delta-Ce11O20
functional: DFT (r2SCAN)
volume: 15 Å³/atom
lab value: volume = 14.75 Å³/atom (diffraction)

BiSb3Se6 in P21/m
functional: r2SCAN+rVV10
computed band gap: 0.6 eV

Ba2LaTaO6 in C2/m, Ta vacancy, in the growth that favours it most
functional: r2SCAN with HSE06 band edges
remark: further charges may be stable
formation energy with Fermi level at valence band top (charge -4): 14.25 eV
formation energy with Fermi level at valence band top (charge -5): 16.59 eV

Pm-3m SrTiO3(100) grown on Cmcm Sr3Sn2O7(100)
functional: r2SCAN+rVV10 with HSE06 band edges
valence offset (film less substrate): 0.387 eV
conduction offset (film less substrate): -0.408 eV

trigonal Al1 Ga1 N3 Sc1 in P-3m1
functional: hybrid DFT (HSE06)
computed smallest direct gap: 2.418 eV

chalcopyrite Ga0.5Al0.5P, phosphorus vacancy
functional: r2SCAN with HSE06 band edges
remark: further charges may be stable
emission width at 300 K (hole capture at charge -1): 0.40 eV

NbCoCu4 in F-43m, -1.5% biaxial strain in the (001) plane
functional: HSEsol
remark: doubtful: the average over energy may be far from the value at the Fermi level itself, and can even change the other way
density of states within about 0.2 eV of the Fermi level: 0.170 states/eV per atom

rhombohedral Al6 Cu3 Y2 Zn8 in R-3m
functional: DFT-PBEsol
energy of formation: -0.3 eV/atom

hexagonal Hg1 Pb1 Te2 in P6_3mc
functional: DFT (LDA)
energy of formation: -0.1 eV/atom

cubic Ge2 Ni1(110) surface in Fm-3m, 10.0 Å thick film
functional: DFT-PBEsol
density of states within about 0.2 eV of the Fermi level: 0.410 states/eV per atom

orthorhombic Au2 Ba1 Ge1 Te4 in I222
functional: hybrid DFT (HSE06)
lowest optical phonon at the zone centre (negative if imaginary): 19.20 cm⁻¹

trigonal Cl6 Ge1 Sb1 Tl1 in P312
functional: WC
volume: 31 Å³/atom

trigonal Al1 Co2 Ge2 in P-3m1
functional: DFT (r2SCAN)
plasma frequency: 4.07 eV
rms Fermi velocity: 5.03 ×10⁵ m/s
resistivity times mean free path: 15.4 ×10⁻¹⁶ Ω m²
lowest plasma frequency: 3.37 eV
highest plasma frequency: 4.37 eV
resistivity times mean free path along best axis: 13.3 ×10⁻¹⁶ Ω m²

orthorhombic Hg2 K2 S1 Sb2 Te5 in Pmn2_1
functional: r2SCANh
volume: 37 Å³/atom

orthorhombic F5 Hf1 Rb1 in Cmce, tantalum at the hafnium position
functional: hybrid DFT (HSE06)
transition level above valence band (+1/0): 6.32 eV
transition level below conduction band (+1/0): 2.79 eV
transition level above valence band (0/-1): 8.72 eV

PdPt2Zn3 in P4/mmm
functional: DFT (r2SCAN)
energy of formation: -0.6 eV/atom

tetragonal Be2 Po1 Te1 in I-42d
functional: HSE06+D3
computed least direct gap: 2.23 eV
computed band gap with spin-orbit coupling: 1.61 eV
density: 6.58 g/cm³
energy above competing phases: 2 meV/atom

cubic Au5 Ca1 in F-43m
functional: PBEsol+SOC
superconducting gap: 0.019 meV
London penetration depth: 55 nm
coherence length: 5500 nm
Sommerfeld coefficient with phonon enhancement: 5.5 mJ/(K² mol of formula units)
states of both spins at Fermi level: 0.27 per eV per atom
plasma energy: 4.3 eV

orthorhombic Hg3 Mg1 S2 Se2 in Cmm2
functional: B1WC
computed smallest direct gap: 0.921 eV
median energy of the optical transitions: 4.647 eV

trigonal Ac1 O1 in P3m1
functional: r2SCAN+rVV10
volume: 23 Å³/atom

orthorhombic Al1 Fe14 Sn1 in Cmmm, (010) biaxial strain, ε∥ = +2%, ε⊥ = 0
functional: hybrid DFT (HSE06)
net moment: 2.4 μB/atom

amorphous Si72Ca16P6Ti6 oxide
functional: r2SCAN with HSE06's shift
remark: a learned potential made the glass
refractive index at 633 nm: 1.558

tetragonal Ag1 Hf1 Pt2 in I4/mmm
functional: DFT (r2SCAN)
phonon-limited resistivity at 300 K: 8 μΩ cm

monoclinic O7 Si2 Zn3 in P2_1
functional: DFT (r2SCAN)
density: 4.00 g/cm³
energy above competing phases: 19 meV/atom
cohesive energy: 5.14 eV/atom

hexagonal Co1 Ru7 in P-6m2
functional: DFT (r2SCAN)
net moment: 0.2 μB/atom

C6H10N3O6PZn in P-1, holes
functional: HSE06+SOC
remark: The holes are so heavy that they may hop rather than move in bands, which the calculation assumes
Seebeck coefficient at 600 K (doping 1e+18 per cm³): 754 μV/K
Seebeck coefficient at 600 K (doping 1e+19 per cm³): 556 μV/K
Seebeck coefficient at 600 K (doping 1e+20 per cm³): 357 μV/K
Seebeck coefficient at 600 K (doping 1e+21 per cm³): 150 μV/K

monoclinic K2 Mo1 O9 P2 in C2/c
functional: r2SCAN shifted to the HSE06 gap
onset of direct absorption at 1 per μm: 4.53 eV
computed onset above band gap: 0.00 eV
onset of direct absorption at 10 per μm: 4.64 eV
direct absorption at 589 nm: 0.00 per μm
efficiency of an ideal solar cell 0.5 μm thick by direct absorption: 0.0 %

orthorhombic Pr1 Se1 Te2 in Cmcm
functional: r2SCAN+rVV10
absorption of a small sphere in water (400 to 700 nm): 30 μm²/μm³
absorption of a small sphere in water (700 to 1350 nm): 1.1 μm²/μm³

In0.5625Al0.4375As/GaAs0.1875Sb0.8125 on GaAs0.1875Sb0.8125(110)
functional: HSE06+SOC
electron barrier from the first layer into the second: 0.304 eV
hole barrier from the first layer into the second: -0.720 eV
computed first layer's gap: 0.960 eV
computed second layer's gap: 0.544 eV

La2PdPt in P21/m
functional: DFT (r2SCAN)
bulk modulus: 79 GPa

Cu4AgIn in F-43m
functional: DFT (r2SCAN)
shear modulus: 33.5 GPa
Young's modulus: 92.1 GPa
Poisson ratio: 0.38
density: 9.38 g/cm³
hydrostatic bulk modulus: 124 GPa
universal anisotropy index: 0.33

monoclinic Cd1 Cu2 Ge1 S2 Se2 in C2, samarium at the cadmium position, under the most favorable growth conditions for the defect
functional: r2SCAN with HSE06 band edges
formation energy with Fermi level in mid gap: 1.43 eV